Computed values

Crystal & Space group & System & Theory & Remark & Result & expt. \\
\hline
WSi$_2$C$_3$(010) surface & Imm2 & t$_{film}$ = 19.1 Å & r2SCAN+SOC & - & WF 5.33 eV & - \\
Y$_2$FeNiC & P4/mmm & - & DFT (r2SCAN) & - & ⟨ε$_2$^inter⟩ (800–2500 nm) 26 & - \\
C2N2 & Pbca & +2% biaxial strain in the (001) plane & G0W0+BSE & - & binding energy E$_{bind}$ of the lowest momentum-direct exciton 4.095 eV; E$_X$ (lowest bright state) 6.530 eV; refractive index at λ = 589 nm from the Bethe–Salpeter equation 1.512 & C2N2 (Pbca): refractive index 1.462 (film, at 670 nm, 100 K, two-laser interferometry) \\
Y$_3$ZnIn$_3$ & C2/m & - & DFT (r2SCAN) & - & E$_f$ -0.58 eV atom⁻¹ & - \\
B2 YMg & - & - & DFT (r2SCAN) & - & maximum phonon frequency 229 cm⁻¹; DOS-weighted average phonon frequency ω$_{av}$ 150 cm⁻¹; θ$_D$ (from mean phonon frequency) 288 K; width of the largest phonon bandgap 45 cm⁻¹; ZPVE 27.9 meV per atom; constant-volume specific heat (Cv, 298 K) 0.419 J g⁻¹ K⁻¹ & - \\
Sr2LaAl9 & R-3m & - & PET-OMat-S (machine-learned potential) & - & c$_{44}$ 33.76 GPa; Poisson's ratio (Voigt–Reuss–Hill average) 0.231; longitudinal wave velocity of the polycrystalline aggregate 5.494 km s⁻¹; v$_t$ (polycrystal) 3.251 km s⁻¹; θ$_D$ from elastic constants 384.0 K & - \\
Ca$_3$La$_2$Ir$_2$ & C2/m & - & DFT (r2SCAN) & - & Bader partial charge averaged over Ca sites 1.05 e; Bader partial charge averaged over La sites 0.89 e; Bader partial charge averaged over Ir sites -2.47 e & - \\
La$_6$Co$_{13}$Sn(001) surface & I4/mcm & terminated by a half layer of Sn, with 2 La beneath & DFT (r2SCAN) & - & WF 3.76 eV & - \\
MgAg$_2$Zn(110) surface & Fm$\bar{3}$m & t$_{film}$ = 11.3 Å & vdW-DF3-opt2 & - & density of states N(E) averaged over approximately E$_F$ ± 0.2 eV 0.384 states/eV per atom & - \\
CuZn$_2$GaS$_4$ & I$\bar{4}$2m & $\mathrm{Ga_{Zn}}$ center & r2SCAN with HSE06 band edges & further charges may be stable & unpaired electron count at charge +1 0.00; unpaired electron count at charge 0 1 & - \\
Ag$_2$CdGeS$_4$ & I$\bar{4}$2m & ε_[100] = +1%, uniaxial & PET-OMat-S (machine-learned potential) & - & lowest optical phonon frequency at Γ (imaginary shown as negative) 37.29 cm⁻¹ & - \\
MnFeBr$_6$ & C2/c & - & r2SCAN+U+rVV10 & - & energy above the convex hull 37 meV per atom; ρ 4.43 g/cm3 & - \\
LiKSO$_4$ & I$\bar{4}$ & - & SevenNet-l3i5 (machine-learned potential) & - & E$_f$ -1.89 eV atom⁻¹ & - \\
La$_2$Ir & P4$_2$/mnm & - & DFT (r2SCAN) & - & ρ 7.70 g/cm3 & - \\
Ca$_3$Mg$_4$Ga$_4$ & Immm & - & DFT (r2SCAN) & - & E$_f$ -0.36 eV atom⁻¹ & - \\
Cs$_2$CrI$_4$ & I4/mmm & - & hybrid DFT (HSE06) & - & calculated E$_g$ 0.00 eV & - \\
Rb$_2$BaCd$_2$O$_4$ & C2/m & - & MACE-MPA-0+D3(BJ) (machine-learned potential) & without LO-TO splitting & maximum zone-center phonon frequency (no LO-TO splitting) 448 cm⁻¹ & - \\
TiZrMo2Si2 & I4mm & on the lattice of TiZrTa2Si2 & hybrid DFT (HSE06) & - & lowest optical phonon frequency at Γ (imaginary shown as negative) 137.0 cm⁻¹ & - \\
Ti2TaMo3 & P3m1 & (11-20) surface, 6.8 Å film & DFT (r2SCAN) & - & density of states N(E) averaged over approximately E$_F$ ± 0.2 eV 1.049 states/eV per atom & - \\
LaPtSi2 & Cmcm & (110) surface, ending in La over Si & DFT (r2SCAN) & - & WF 2.93 eV & - \\
SiB3 & Imma & - & DFT (r2SCAN) & - & phonon contribution to the Helmholtz free energy (T = 50 K) 114 meV per atom; phonon contribution to the Helmholtz free energy (T = 100 K) 114 meV per atom; phonon contribution to the Helmholtz free energy (T = 200 K) 111 meV per atom; phonon contribution to the Helmholtz free energy (T = 298 K) 104 meV per atom; phonon contribution to the Helmholtz free energy (T = 600 K) 58 meV per atom; phonon contribution to the Helmholtz free energy (T = 1000 K) -53 meV per atom & - \\
Y$_5$In$_4$Al & P4/mmm & - & DFT (r2SCAN) & - & real relative permittivity (n² − k²) at 633 nm -3.7; imaginary dielectric function ε$_2$(633 nm) 27 & - \\
CdAlAsSe & R3m & - & r2SCAN and r2SCAN+rVV10 & - & static ε$_r$ 10.2 & - \\
ZrNbAl & P4/nmm & - & SG4 & - & E$_f$ -0.29 eV atom⁻¹ & - \\